Y3CoSn2 in Pnma, no. 62 by r2SCAN → μ_0M_s 0.026 T, spin polarization P at the Fermi energy -23 %
VRu3Si2 in P4/mmm by r2SCAN → μ_0M_s 0.18 T, spin polarization P at the Fermi energy 56 %
RbSrTiF6 in Imma by r²SCAN+U → μ_0M_s 0.076 T
MnAlCr2Se6 in R3, no. 146 by r2SCAN → μ_0M_s 0.57 T, spin polarization P at the Fermi energy 100 %
Co4Cu in I4/m, no. 87 by r2SCAN → μ_0M_s 1.58 T, spin polarization P at the Fermi energy -68 %
FeNi2 in Cmcm, no. 63 by r2SCAN → μ_0M_s 1.51 T, spin polarization P at the Fermi energy -72 % [observed: FeNi2 (alloy, Fm-3m): saturation moment per atom = 1.444 μB (2 K, SQUID)]
KBiCuCl6 in C2, no. 5 by r²SCAN+U+rVV10 → μ_0M_s 0.045 T
Sc8RhAu2 in C2/m, no. 12 by r2SCAN → μ_0M_s 0.047 T, spin polarization P at the Fermi energy 64 %
Fe2NiPtN in P4/mmm, no. 123 by r2SCAN → μ_0M_s 1.38 T, spin polarization P at the Fermi energy -64 %
Rb2AgU3S8 in Cm, no. 8 by r²SCAN+rVV10 → μ_0M_s 0.14 T
MgMn2Te4 in Fd-3m, no. 227 by r²SCAN+rVV10 → μ_0M_s 0.47 T, spin polarization P at the Fermi energy 100 %
Pd14AuZn in Amm2, no. 38 by r2SCAN → μ_0M_s 0.20 T, spin polarization P at the Fermi energy -65 %